Simulation summary

r2SCAN gives scheelite-type CaMoO4 [I41/a] a calculated density of 4.27 g/cc, a decomposition energy (negative if stable) of -186 meV per atom and a cohesive energy (E<sub>coh</sub>) of 5.93 eV per atom. As measured, it has a density of 4.22 g/cm³ (powellite). r2SCAN+rVV10 gives non-crystalline Hf<sub>0.67</sub>Y<sub>0.19</sub>Zr<sub>0.14</sub>O<sub>0.818</sub>N<sub>0.725</sub> (remark: a learned potential made the glass) a mass density (ρ) of 8.41 g/cc. r2SCAN predicts that Sc<sub>2</sub>SeI<sub>4</sub> [I4/mmm] has a calculated density of 5.271 g/cc, an average nearest-neighbour interatomic distance of 3.079 Å, a length of lattice vector a of 7.701 Å, a length of lattice vector c of 7.186 Å and a mean bond length between the Sc site and its 8 nearest neighbours of 3.274 Å. r2SCAN+U predicts that CsTlNi<sub>2</sub>Mo<sub>3</sub>O<sub>12</sub> [P2<sub>1</sub>3] has a calculated density of 5.07 g/cc and a decomposition energy (negative if stable) of 2 meV per atom. r2SCAN predicts that Hf2CN [P4/nmm] has a calculated density of 13.28 g/cc and an average nearest-neighbour interatomic distance of 2.249 Å. r2SCAN+rVV10 predicts that ScZr5ZnSb [C2] has a calculated density of 6.44 g/cc, a decomposition energy (negative if stable) of 83 meV per atom, a cohesive energy (E<sub>coh</sub>) of 5.16 eV per atom and a total DOS at the Fermi energy of 0.91 per eV per atom. r2SCAN gives LaYIn<sub>2</sub> [Fm-3m] a calculated density of 6.61 g/cc, a decomposition energy (negative if stable) of 28 meV per atom, a cohesive energy (E<sub>coh</sub>) of 3.83 eV per atom and a total DOS at the Fermi energy of 0.47 per eV per atom. r2SCAN predicts that ScGa<sub>3</sub>O<sub>6</sub> [Pna2<sub>1</sub>] has a calculated density of 5.42 g/cc, a decomposition energy (negative if stable) of 23 meV per atom and a cohesive energy (E<sub>coh</sub>) of 5.47 eV per atom. r2SCAN predicts that monoclinic Sr2IrNbO6 [C2/m, #12] has a calculated density of 7.32 g/cc. r2SCAN gives C40 NbSi2 [P6222] a calculated density of 5.668 g/cc, an average nearest-neighbour interatomic distance of 2.576 Å, a length of lattice vector a of 4.796 Å, a length of lattice vector c of 6.578 Å and a mean bond length between the Nb site and its 10 nearest neighbours of 2.707 Å. Experimentally, it has a density of 5.45 g/cm³ (hexagonal) and a = 4.79, c = 6.59 Å. r2SCAN predicts that YZrCo<sub>8</sub>B<sub>2</sub> [Cmmm] has a calculated density of 7.76 g/cc. r2SCAN+rVV10 gives non-crystalline In<sub>8</sub>As<sub>16</sub>Te<sub>76</sub> (at.%) a mass density (ρ) of 5.572 g/cc, a Young's modulus of 19.341 GPa, an average coordination number of 2.523, an average bond length d<sub>avg</sub> of 2.776 Å and an E<sub>form</sub> of 0.033 eV per atom. r2SCAN gives CaCrOTe<sub>2</sub> [C2/m] (remark: elastically unstable) a calculated density of 5.56 g/cc. r2SCAN+rVV10 gives non-crystalline (Al<sub>2</sub>O<sub>3</sub>)<sub>0.366</sub>(ZrO<sub>2</sub>)<sub>0.473</sub>(La<sub>2</sub>O<sub>3</sub>)<sub>0.16</sub> (remark: a learned potential made the glass) a mass density (ρ) of 4.73 g/cc. HSE06 gives K<sub>2</sub>PtC<sub>2</sub> [P-3m1] a calculated density of 4.078 g/cc, an average nearest-neighbour interatomic distance of 2.114 Å, a length of lattice vector a of 5.178 Å, a length of lattice vector c of 5.213 Å and a mean bond length between the K site and its 9 nearest neighbours of 3.281 Å. In experiments on it, a = 5.123 Å (298 K, neutron powder diffraction). a learned potential predicts that non-crystalline (Al<sub>2</sub>O<sub>3</sub>)<sub>0.381</sub>(Ta<sub>2</sub>O<sub>5</sub>)<sub>0.314</sub>(SiO<sub>2</sub>)<sub>0.305</sub> has a mass density (ρ) of 4.584 g/cc, a number density (ρ<sub>N</sub>) of 70.742 atoms/nm³ and a mean cation coordination number of 4.628.